1. Sc2OS [P63/mmc]: r²SCAN+rVV10, from the optical spectrum plasma frequency ωp of the free electrons 1.77 eV
2. SrCoO3 [Cmc21]: r²SCAN+U saturation magnetisation μ_0M_s 0.61 T, spin polarization at the Fermi level 63 % [expt.: SrCoO3 (Pm-3m): net moment 0.5 μB/atom (on a bulk sample)]
3. Ga5PN3Sb [R3m]: PET-OMAD-S (machine-learned potential) (remark: without LO-TO splitting) top zone-centre optical mode 670 cm-1
4. Zn4Si3GeO12 [P-1], at 10 GPa: hybrid DFT (HSE06) calculated bandgap 5.76 eV
5. Sr3Cu2Ge3 [Cmcm], (001) surface, 7.9 Å film: r²SCAN+rVV10 density of states N(E) averaged over approximately EF ± 0.2 eV 0.912 states/eV per atom
6. C40H24S2 [P-1]: r²SCAN+rVV10 shear modulus G 4.5 GPa, modulus of elasticity 11.9 GPa, Poisson's coefficient ν 0.34, density 1.43 g cm⁻³, bulk modulus 11.5 GPa, universal anisotropic index 2.9
7. Ti2Sn [P63/mmc]: DFT (r2SCAN) rms displacement of Ti along c at 298 K 0.080 Å, Ti RMS displacement ⊥ c at 298 K 0.075 Å, rms displacement of Sn along c at 298 K 0.074 Å, Sn RMS displacement ⊥ c at 298 K 0.073 Å
8. witherite (BaCO3) [Pnma]: RPBE atomic volume 16.6 Å^3/atom [expt.: volume 15.23 Å³/atom (298 K, diffraction)]